DFT results

Within PBEsol+DMFT, Ti6O (P-31c) (-2% biaxial strain in the (0001) plane) is found to have a max. long-lived d moment (PM state) of 0.105 μB, a max. d-shell μ<sub>inst</sub> of 1.649 μB and a quasiparticle mass enhancement factor m*/m<sub>b</sub> of 1.236.

protoenstatite (MgSiO<sub>3</sub>) (at a temperature of 300 K) was studied in r²SCAN, where its median free path of the heat carriers equals 11 nm, its thermal-conductivity-weighted median phonon group velocity equals 3.9 km s⁻¹ and its median lifetime of the phonons responsible for heat conduction equals 2.8 ps.

Within HSE06, Sr<sub>3</sub>As<sub>2</sub>O<sub>8</sub> (R-3m) is found to have a computed smallest direct gap of 6.21 eV and a computed SOC-corrected band gap of 6.14 eV.

Within HSE06, CrTl<sub>3</sub>Na<sub>3</sub>Br<sub>8</sub> (C2/m) is found to have a computed smallest direct gap of 2.89 eV and a computed SOC-corrected band gap of 2.79 eV.

Within evGW0@r2SCAN, CuKCs<sub>4</sub>O<sub>2</sub>S (P4/mmm) is found to have a computed VBM–CBM gap of 2.3 eV.

Within r²SCAN, RuCa<sub>2</sub>O<sub>4</sub> (Pbca) is found to have an average volume per atom of 13 Å3/atom. As measured, it has a volume of 12.69 Å³/atom (diffraction).

TiZr<sub>2</sub>InN<sub>5</sub> (Cmc2<sub>1</sub>) was studied in r²SCAN, where its density equals 6.51 g/cm3, its energy relative to competing phases equals 110 meV per atom and its cohesive energy (E<sub>coh</sub>) equals 6.00 eV/atom.

Within r2SCAN+SOC, p-type conduction in TaAgRb<sub>2</sub>S<sub>4</sub> (Fddd) is found to have a Seebeck coefficient α for a doping density of 1e+18/cm³ at 300 K of 640 uV/K, a Seebeck coefficient α for a doping density of 1e+19/cm³ at 300 K of 443 uV/K, a Seebeck coefficient α for a doping density of 1e+20/cm³ at 300 K of 250 uV/K and a Seebeck coefficient α for a doping density of 1e+21/cm³ at 300 K of 95 uV/K.

Within r²SCAN, pyrochlore Lu<sub>2</sub>Ge<sub>2</sub>O<sub>7</sub> is found to have a density of 8.53 g/cm3, an energy relative to competing phases of -41 meV per atom and a cohesive energy (E<sub>coh</sub>) of 6.14 eV/atom.

Within r2SCAN+rVV10, amorphous Zr72Ta21Lu7 oxide (remark: a learned potential made the glass) is found to have a site-averaged Lu Born charge of 3.97 e, a site-averaged O Born charge of -2.53 e, a site-averaged Ta Born charge of 5.74 e and a site-averaged Zr Born charge of 5.19 e.

Sb<sub>2</sub>O<sub>5</sub> (C2/c) was studied in r²SCAN, where its average net Bader charge per Sb atom equals 3.12 e and its average net Bader charge per O atom equals -1.25 e.

V<sub>3</sub>O<sub>2</sub>F<sub>5</sub> (Immm) was studied in r2SCAN+U, where its EFG V<sub>zz</sub> (O) equals -1.18 ×10²¹ V/m², its O quadrupolar asymmetry parameter η<sub>Q</sub> equals 0.66, its size of the O NMR quadrupolar coupling C<sub>Q</sub> equals 0.728 MHz and its highest pure quadrupole resonance frequency of oxygen equals 0.204 MHz.

MoPmBa<sub>2</sub>O<sub>6</sub> (C2/m) was studied in r2SCAN+U (remark: 4f levels left out), where its E<sub>hull</sub> equals 0.0 meV per atom, its density equals 6.55 g/cm3 and its net magnetisation without the 4f contribution equals 0.00 μB per formula unit.

Within r2SCAN+rVV10, amorphous 82.2TiO<sub>2</sub>-11.1Nb<sub>2</sub>O<sub>5</sub>-6.7SiO<sub>2</sub> (mol%) (remark: a learned potential made the glass) is found to have a κ<sub>min</sub> (Cahill-Pohl, 300 K) of 1.1 W/(m K), a Cahill-Pohl minimum thermal conductivity at high temperature of 1.3 W/(m K), a longitudinal sound velocity v<sub>l</sub> of 6.06 km s⁻¹ and a v<sub>T</sub> of 3.21 km s⁻¹.

B<sub>6</sub>As(10-11) on top of ZnCr<sub>2</sub>O<sub>4</sub>(110) was studied in r2SCAN+rVV10, where its work per unit area to separate the interface into two free surfaces equals 1.47 J/m², its minimum atom–atom distance between film and substrate equals 1.43 Å and its interface dipole potential equals 0.507 eV.

Within r²SCAN, Zn<sub>2</sub>Ni<sub>6</sub>Ca<sub>3</sub> (Im-3m) is found to have an average Bader volume of Ca of 13.9 Å^3, an average Bader volume of Ni of 15.4 Å^3 and an average Bader volume of Zn of 17.2 Å^3.

GaMn<sub>2</sub>Ge (I4mm) was studied in PET-OMat-S (machine-learned potential), where its average volume per atom equals 14 Å3/atom.

HgCeRbO<sub>3</sub> (P-62m) was studied in r²SCAN, where its magnetic moment per atom equals 0.0 μ_B/atom.

carlinite (Tl<sub>2</sub>S) was studied in r2SCAN+SOC, where its VB spin splitting equals 0.00 meV and its conduction-band spin splitting equals 30 meV.

Within r2SCAN+rVV10, C<sub>13</sub>H<sub>7</sub>ClN<sub>2</sub>O<sub>2</sub> (P-1) is found to have an electron effective mass m<sub>e</sub>* (13° off the b-axis) of 2.6 m_0 and an electron effective mass along a direction 12° from [100] of 14 m_0.

a (001)-oriented Nb<sub>4</sub>Hf<sub>4</sub>Sr<sub>2</sub>Ba<sub>4</sub>O<sub>19</sub> surface (I4/mmm) was studied in r²SCAN, where its surface energy γ equals 0.6 J/m².

Within HSE06, Rb<sub>8</sub>CmO<sub>6</sub> (P-1) is found to have a computed smallest direct gap of 1.77 eV and a computed SOC-corrected band gap of 1.59 eV.

A neutral Al vacancy in Mg3PdGa2Al3 (P31m) (27-atom cell) was studied in HSE06, where its D(E) averaged from about 0.4 eV below to about 0.4 eV above E<sub>F</sub> equals 0.296 states/eV per atom.

Ir<sub>6</sub>Y<sub>2</sub>B (Fm-3m) was studied in r²SCAN, where its elastic modulus c<sub>11</sub> equals 385 GPa, its elastic modulus c<sub>12</sub> equals 166 GPa and its elastic modulus c<sub>44</sub> equals 132 GPa.